First-principles data

CuNiSb (space group P4/nmm), on the lattice of RhNiSb / HSEsol / theoretical bandgap: 0.00 eV
8H-carborundum, at 4 GPa / GFN1-xTB (tight binding) / theoretical bandgap: 2.15 eV; vs lab value: SiC (8H, P63mc) at ambient pressure: band gap 2.86 eV (indirect, exciton gap)
CdZn<sub>3</sub>SeTe<sub>3</sub> (space group R3m, no. 160), at 2 GPa / Hartree-Fock+SOC / theoretical bandgap: 7.56 eV
SVPO (Ag<sub>2</sub>VO<sub>2</sub>(PO<sub>4</sub>)) (space group C2/m, no. 12) / HSE06 hybrid DFT / theoretical bandgap: 3.46 eV
AlBN<sub>2</sub> (space group Pmc2<sub>1</sub>, no. 26), (100) plane strained biaxially by -3.6% / DFT-LDA / theoretical bandgap: 4.35 eV
CaLa<sub>2</sub>N (calcium lanthanum nitride) (space group R3m, no. 160) / r2SCAN+rVV10 / theoretical bandgap: 0.00 eV
alpha-strontium metatantalate / r2SCAN meta-GGA / theoretical bandgap: 3.83 eV; vs lab value: band gap 4.4 eV (powder, diffuse-reflection absorption spectroscopy)
In<sub>4</sub>Ge<sub>2</sub>O<sub>8</sub>(OH)F<sub>3</sub> (space group Pc, no. 7) / r2SCAN meta-GGA / theoretical bandgap: 2.82 eV
CuCdSi<sub>3</sub>As<sub>5</sub> (space group P1, no. 1) / r2SCAN+rVV10 / theoretical bandgap: 0.89 eV
In<sub>4</sub>AlPSb<sub>4</sub>(100) (space group Imm2, no. 44), film thickness 8.9 Å / HSE06 hybrid DFT / theoretical bandgap: 1.42 eV
(NH<sub>4</sub>)<sub>2</sub>CuCl<sub>4</sub>·2H<sub>2</sub>O (space group P4<sub>2</sub>/mnm, no. 136) / HSE06 hybrid DFT / theoretical bandgap: 3.27 eV
Ti<sub>4</sub>C<sub>3</sub> (titanium carbide) (space group C2/m, no. 12) / r2SCAN meta-GGA / theoretical bandgap: 0.00 eV
L12 Pt<sub>3</sub>In, +0.75% uniaxial deformation along [111] / r2SCAN meta-GGA / theoretical bandgap: 0.00 eV; vs lab value: unstrained Pt3In (Cu3Au type, Pm-3m): band gap 0 eV (a metal, no gap)
SrN<sub>6</sub> (strontium nitride) (space group Fddd, no. 70), (010) slab, film thickness 5.7 Å / DFT (PBEsol) / theoretical bandgap: 3.84 eV
Ba<sub>3</sub>PN (space group Pmc2<sub>1</sub>, no. 26) / HSE06 hybrid DFT / theoretical bandgap: 1.66 eV
MnFeCo<sub>3</sub>Ni<sub>2</sub>Pd (space group C2/c, no. 15) / PBEsol+DMFT / theoretical bandgap: 0.00 eV
Rb<sub>2</sub>Na<sub>2</sub>OsO<sub>6</sub> (rubidium sodium osmium oxide) (space group C2/m, no. 12) / r2SCAN meta-GGA / theoretical bandgap: 1.62 eV
YRe4B4 (space group P42/nmc) / r2SCAN meta-GGA / theoretical bandgap: 0.00 eV
Mg-Ag-Cd compound MgAg<sub>2</sub>Cd (space group P4/mmm, no. 123) / DFT (PBEsol) / theoretical bandgap: 0.00 eV
BaAu<sub>2</sub>O<sub>2</sub> (barium gold oxide) (space group I4<sub>1</sub>/amd, no. 141) / HSE06 hybrid DFT / theoretical bandgap: 2.62 eV
Mg<sub>4</sub>Zn<sub>3</sub>O<sub>7</sub> (magnesium zinc oxide) (space group R3m, no. 160), (11-20) plane strained biaxially by -4.5% / BLYP / theoretical bandgap: 2.90 eV
Ga<sub>2</sub>AlP<sub>2</sub>Sb (space group I-4m2, no. 119), at 4.5 GPa / HSE06 hybrid DFT / theoretical bandgap: 1.38 eV
MgInGaTe<sub>4</sub> (magnesium indium gallium telluride) (space group I-4, no. 82) / r2SCAN+rVV10 / theoretical bandgap: 1.73 eV
AgGe<sub>2</sub>BO<sub>6</sub> (space group C2/c, no. 15) / HSE06 hybrid DFT / theoretical bandgap: 3.57 eV